r²SCAN predicts that NaCl-type CdSe (+2% (001) biaxial strain) has a volume per atom of 23.6 Å³ per atom. Experiment gives unstrained CdSe (P63mc) a volume of 28.05 Å³/atom (diffraction).
r²SCAN+rVV10 gives triclinic CsIn$_5$(TeO$_3$)$_4$Br$_8$ (P1) a volume per atom of 22.3 Å³ per atom.
r²SCAN+D3(BJ)+SOC gives orthorhombic NbPdSi (niobium palladium silicide) (Pnma) (uniaxial strain ε = +1% along [100]) a volume per atom of 14.9 Å³ per atom.
EAM (force field) predicts that Pd2Cu (I4/mmm) has a volume per atom of 13.9 Å³ per atom.